First-principles data

Calculations on RbAg(NO3)2 (P21/c) with r2SCAN yield a √⟨u_a²⟩ of N at 298 K of 0.158 Å, a N rms displacement from equilibrium along b, ⟨u_b²⟩^(1/2), at 298 K of 0.148 Å, a square root of the c-axis mean-square displacement (MSD) of N at 298 K of 0.157 Å, a √⟨u_a²⟩ of O at 298 K of 0.189 Å, an O rms displacement from equilibrium along b, ⟨u_b²⟩^(1/2), at 298 K of 0.174 Å and a square root of the c-axis mean-square displacement (MSD) of O at 298 K of 0.193 Å.
Calculations on CaCu5Al2 (Immm, #71) with r2SCAN yield a real part of the relative permittivity at 633 nm of -19 and an imaginary part of the dielectric function at 633 nm of 7.1.
With r2SCAN, we obtain for MgRh2 (P6_3/mmc, #194) a Rh 4d PDOS per atom integrated over occupied states of 8.4 and an occupied Rh 4d band centre relative to EF of -2.70 eV.
Calculations on FeCoIr2 (I-4m2, #119) with r²SCAN + SOC yield an orbital moment of Co for c-axis magnetisation of 0.086 μB.
With r2SCAN, we obtain for InS (Pnnm) a mean atomic volume of 24.8 Å³/atom. When it is measured, the volume is 23.29 Å³/atom (diffraction).
Calculations on ScCu3 (Fm-3m) (on the lattice of ScZn3) with HISS yield a DOS within ~0.2 eV of EF of 0.522 states/eV per atom and a mean Fermi speed of 6.722 10⁵ m/s.
With r2SCAN, we obtain for Y6IrO12 (R-3, #148) (remark: without scattering by spins) a lattice thermal conductivity along the a axis at 300 K from the Boltzmann transport equation with r2SCAN of 5.01 W/mK, a κ_lat,b (300 K, BTE, r2SCAN) of 5.01 W/mK, a lattice contribution to the c-axis thermal conductivity at 300 K from Boltzmann transport theory at the r2SCAN level of 6.39 W/mK, a directionally averaged lattice thermal conductivity κl at 300 K for a monoisotopic composition (Peierls–Boltzmann equation, r2SCAN) of 5.47 W/mK and a LTC in the direction of easiest heat flow at 300 K from the phonon Boltzmann equation at the r2SCAN level of 6.39 W/mK.
Calculations on ordered Ca0.5Sr0.5I0.5Cl1.5 (R3m, #160) with PBEsol (remark: without LO-TO splitting) yield a highest phonon wavenumber at q = 0 (without LO–TO splitting) of 198 cm⁻¹.
With r²SCAN + SOC, we obtain for hole carriers in monoclinic Li2SO4 (remark: The holes are so heavy that they may hop rather than move in bands, which the calculation assumes) a S (900 K, doping 1e+18 cm⁻³) of 911 μV/K, a S (900 K, doping 1e+19 cm⁻³) of 712 μV/K, a S (900 K, doping 1e+20 cm⁻³) of 514 μV/K and a S (900 K, doping 1e+21 cm⁻³) of 315 μV/K.
Calculations on ScHfZr4 (Immm, #71) with r2SCAN yield an unsigned quadrupole coupling constant (QCC) of Hf of 66.6 MHz, a highest nuclear quadrupole resonance frequency of hafnium of 13.5 MHz, an EFG Vzz (Zr) of -7.97 ×10²¹ V/m², a (Vxx − Vyy)/Vzz at the Zr site of 0.03, an unsigned quadrupole coupling constant (QCC) of Zr of 33.9 MHz and a highest nuclear quadrupole resonance frequency of zirconium of 10.2 MHz.
With r2SCAN, we obtain for Cs2Li2SiO4 (P-1, #2) a hole effective mass at 19° from [10−1] of 3.4 m_0, a hole effective mass at 12° from [101] of 4.5 m_0 and an effective mass of holes at 7° to the b-axis of 26 m_0.
With r²SCAN+rVV10, we obtain for Cs4Rb3KBr8 (R-3m) an energy above hull (E_hull) of 28 meV atom⁻¹, an atomisation energy per atom of 3.14 eV atom⁻¹ and a density ρ of 3.56 g/cm3.
With r2SCAN, we obtain for Zr8C2O (C2/m, #12) a real part of the relative permittivity at 633 nm of 2.9 and an imaginary part of the dielectric function at 633 nm of 18.
Calculations on Mo_Mn (next to 12 Ni) in Mn2FeCo2Ni7 (P4mm, #99) (on 1 of 8 sublattice sites) with vdW-DF2 yield a DOS within ~0.4 eV of EF of 1.069 states/eV per atom, a near-EF spin polarization of 8.52 %, a total spin magnetic moment of the cell of 52.8 μB and a maximum site-projected spin moment of 3.129 μB.
Calculations on YAu2Ga3 (C2/m, #12) with r2SCAN yield an E_f of -0.55 eV atom⁻¹.
Calculations on La2PdSn (Amm2, #38) with r2SCAN yield a density of states at the Fermi level of 0.41 per eV per atom.
Calculations on amorphous Ta69Ti31 oxide with r²SCAN+rVV10 (remark: a learned potential made the glass) yield a density ρ of 6.767 g/cm3, a Young's modulus of elasticity of 96.582 GPa, an average cation coordination number of 5.718, a mean bond distance of 1.956 Å and an energy of formation ΔEf of -3.104 eV atom⁻¹.
Calculations on Sr3LaSb3 (Cc, #9) with r²SCAN+rVV10 yield a bulk-to-shear modulus ratio of 1.57, a longitudinal wave speed cL of 3.79 km/s, a transverse wave speed cT of 2.23 km/s, a vm of 2.47 km/s, a Debye temperature of 226 K and a minimum lattice thermal conductivity of 0.43 W/mK.
With r²SCAN+rVV10, we obtain for a film of hafnium pentatelluride (010) (Cmcm) on lanthanum oxide (01-11) (P-3m1) a closest atomic contact across the interface of 3.30 Å and an interfacial dipole of 0.24 eV.
Calculations on NbP2S8 (P-4n2, #118) with r2SCAN yield a calculated band gap Eg of 1.78 eV.
Calculations on Y2O3 (R-3c, #167) (at 300 kelvin) with r2SCAN yield a lattice thermal conductivity κL of 13 W/mK, an isotopically pure κph of 13 W/mK, a κL at 100 nm grain size of 7.0 W/mK, a lattice heat diffusivity of 5.6 mm²/s, a constant-volume volumetric heat capacity ρc_v of 2.32 MJ/(m³ K) and an anharmonic phonon line width in % of frequency (heat-capacity-weighted average) of 1.6. In the lab, Y2O3 (bixbyite, Ia-3) shows a thermal conductivity of 13 W/(m K) (300 K).
Calculations on La4O4TeS (Cmmm, #65) ((100) plane strained biaxially by +0.8%) with B3PW91 yield a calculated band gap Eg of 3.67 eV.
With HSE06, we obtain for HoN (Fm-3m, #225) (remark: 4f levels left out) a calculated band gap Eg of 0.90 eV. In the lab, HoN (Fm-3m) shows a smallest direct gap of 1.48 eV (film, optical spectroscopy).
With PBEsol, we obtain for Hf5AlC2 (P-6m2) a mean atomic volume of 16.8 Å³/atom.
With r²SCAN+rVV10, we obtain for BaPd2BiSb (P2_1/m, #11) a Ba-5d N(EF) per eV per Ba atom of 0.44, a Pd-4d N(EF) per eV per Pd atom of 0.32, a Bi-6s N(EF) per eV per Bi atom of 0.055, a Bi-6p N(EF) per eV per Bi atom of 0.47, a Sb-5s N(EF) per eV per Sb atom of 0.029 and a Sb-5p N(EF) per eV per Sb atom of 0.64.
With PBEsol, we obtain for Pb3O4 (Pbam, #55) a mean atomic volume of 16.6 Å³/atom. Experimentally, Pb3O4 (P42/mbc) has a volume of 18.20 Å³/atom (293 K, diffraction).
Calculations on conduction electrons in alpha-BeCl2 (Ibam, #72) with r²SCAN + SOC yield a S (900 K, doping 1e+18 cm⁻³) of -606 μV/K, a S (900 K, doping 1e+19 cm⁻³) of -409 μV/K, a S (900 K, doping 1e+20 cm⁻³) of -227 μV/K and a S (900 K, doping 1e+21 cm⁻³) of -102 μV/K.
Calculations on Sc2InYN4 (P4mm) with ωB97X yield a calculated minimum direct energy gap of 6.162 eV.
With PBEsol+DMFT, we obtain for SrOsRuO6 (P312, #149) a long-time d-shell moment in the paramagnet (maximum over sites) of 0.178 μB and a largest instantaneous d-electron local moment of 1.473 μB.
Calculations on Mn5C2 (C2/c, #15) with r2SCAN yield a magnetization of 0.20 T and a spin polarization at EF of -13 %.
Calculations on Sc6PtSb2 (P-62m) with r2SCAN yield a site-resolved magnetic moment (Pt) of 0.11 μB and a site-resolved magnetic moment (Sb) of -0.03 μB.
With HSE06, we obtain for CsAg2MoCl8 (P-1, #2) a calculated single-spin-channel band gap of 2.64 eV.